First-principles data

rhombohedral Bi3CeTl4S8 in R-3m, no. 166 | r2SCAN+rVV10 | abs(m_spin) on Ce (SOC): 0.90 μ_B
corundum-type Mg4Ta2O9 in P-3c1 | r²SCAN | orientation-averaged linear expansion coefficient α(300 K): 8.3 ×10⁻⁶ K⁻¹ | linear thermal expansivity α averaged over the range 300–1000 K: 10.0 ×10⁻⁶ K⁻¹ | mean linear CTE at 300 K (full QHA): 8.5 ×10⁻⁶ K⁻¹ | Grüneisen parameter γ at 300 K: 1.38 | thermal pressure slope αV·KT at 300 K: 3.9 MPa/K | ZPE-induced relative change in equilibrium volume: 0.87 % of volume
rhombohedral Ga2Co15Ce2 in R-3m, no. 166 | r²SCAN | atomic volume: 13.0 A^3/atom
ZrSn4S10, sheet | TM | ionization potential (IP): 6.72 eV
monoclinic VCoS3 in P2_1/m, no. 11 | r2SCAN+rVV10 | minimum Co–S interatomic distance: 2.21 Å | minimum V–S interatomic distance: 2.33 Å
triclinic WBi14O24 in P1, no. 1 | r²SCAN | static k value: 25.3
tetragonal Zn3AgLa4 in P4/mmm, no. 123 | r²SCAN | lanthanum 5d density of states at the Fermi energy per eV per lanthanum atom: 1.39 | lanthanum 4f density of states at the Fermi energy per eV per lanthanum atom: 0.12 | silver 4d density of states at the Fermi energy per eV per silver atom: 0.067 | zinc 3d density of states at the Fermi energy per eV per zinc atom: 0.020
trigonal SnCdGeBr6 in P-31c, no. 163 | r2SCAN+rVV10 | formation energy per atom: -0.77 eV atom⁻¹
cubic Rh7Y4Sb6 in Im-3m, no. 229 | r²SCAN | Vzz at the Y nucleus: 12.4 ×10²¹ V/m² | ηQ(Y): 0.00 | Vzz at the Sb nucleus: 9.42 ×10²¹ V/m² | ηQ(Sb): 0.00 | magnitude of the Sb quadrupole coupling constant: 124 MHz | highest zero-field quadrupole resonance frequency of the Sb nuclei: 37.1 MHz
orthorhombic La2Si in Pnma, no. 62 | r²SCAN | saturation magnetic polarisation Js: 0.23 T | spin polarization at the Fermi level: 31 %
PdAu3 in Pmm2 | EAM (force field) | atomic volume: 16.5 A^3/atom
Nb2CS2 (2L) | r2SCAN+rVV10 | out-of-plane interlayer stiffness: 64.8 GPa/nm | shear stiffness Ks: 19.0 GPa/nm | interlayer gap between outermost atomic planes: 3.00 Å
apatite-type Sr5As3O12F | r2SCAN shifted to the HSE06 gap | static index of refraction (electronic only): 1.69 | high-frequency dielectric constant: 2.84 | real refractive index (589 nm): 1.70 | long-wavelength Δn: 0.003 | birefringence (λ = 589 nm): 0.003 | Abbe number: 59
TiO in P-62m, +4.5% biaxial strain in the (0001) plane | rSCAN | atomic volume: 10.9 A^3/atom [experiment: unstrained TiO (Fm-3m): volume = 9.11 Å³/atom (diffraction)]
rhombohedral Ti4CN3 in R-3m, no. 166 | r²SCAN | imaginary part of the interband dielectric function at 0.5 eV: 78 | imaginary part of the interband dielectric function at 0.75 eV: 21 | imaginary part of the interband dielectric function at 1 eV: 8.4 | imaginary part of the interband dielectric function at 1.25 eV: 4.4 | imaginary part of the interband dielectric function at 1.5 eV: 2.6 | imaginary part of the interband dielectric function at 2 eV: 3.3
ZrO2 in P42/nmc, N migration by the interstitial mechanism, tetragonal, charge -3 | r²SCAN (remark: With this defect the whole of the smaller supercell can distort from the tetragonal structure, and fall in r2SCAN by 1.6 eV) | E_mig for 3D diffusion: 1.48 eV
Ba2Ag2PbBi2Te4 in P-3m1 | HSE06 with spin-orbit coupling | computed band gap: 0.36 eV
alpha-Al2O3 in R-3c, no. 167, Hf_Al-Hf_Al | HSE | binding energy Eb (Fermi level at the valence band maximum, positive = bound): -0.36 eV | binding energy Eb (Fermi level in the middle of the gap, positive = bound): -0.36 eV | binding energy Eb (neutral pair from neutral constituents, positive = bound): 1.72 eV
P63/mmc MoSe2(0001) on P-43m Cu3TaTe4(110) | r2SCAN+rVV10 | work of interfacial separation: 0.30 J/m^2 | shortest interatomic distance across the interface: 2.39 Å | interface dipole: -0.19 eV
defect chalcopyrite In2CdTe4 | r2SCAN+SOC | relaxation-time-normalized electrical conductivity of the undoped crystal parallel to the a axis at 600 K: 6.5e-05 ×10¹⁸ per Ω m s | relaxation-time-normalized electrical conductivity of the undoped crystal parallel to the a axis at 900 K: 0.0046 ×10¹⁸ per Ω m s | relaxation-time-normalized electrical conductivity of the undoped crystal parallel to the c axis at 600 K: 4.6e-05 ×10¹⁸ per Ω m s | relaxation-time-normalized electrical conductivity of the undoped crystal parallel to the c axis at 900 K: 0.0032 ×10¹⁸ per Ω m s
orthorhombic Al2SrSiO3N2 in P2_12_12_1, no. 19 | G0W0 with the Bethe-Salpeter equation (from r2SCAN) | computed optical band gap (G0W0-BSE): 5.83 eV | lowest zero-momentum exciton energy EX (G0W0/BSE): 5.83 eV | computed exciton binding energy Eb accounted for in the optical band gap: 0.48 eV
CdMg3Te4 in R3m | r²SCAN | minimum optical phonon frequency ω_min at the Γ point (imaginary modes negative): 27.29 cm^-1 | average high-frequency dielectric constant: 5.493 | static refractive index n(0) averaged over directions: 2.344 | linear birefringence (e-ray index minus o-ray index): -0.022
Ag2ZnSnS4 in I-4 | HSE06+D3 | computed minimum direct band gap: 1.74 eV | computed band gap with SOC: 1.73 eV | crystal density: 4.93 g/cm3 | ΔE vs. competing phases: -12 meV atom⁻¹ [experiment: density = 4.822 g/cm³ (pirquitasite, calculated from X-ray cell, X-ray diffraction)]
triclinic AgIBr5 in P-1, no. 2 | r2SCAN+rVV10 | Vzz at the I nucleus: -152 ×10²¹ V/m² | ηQ(I): 0.02 | magnitude of the I quadrupole coupling constant: 2525 MHz | highest zero-field quadrupole resonance frequency of the I nuclei: 757 MHz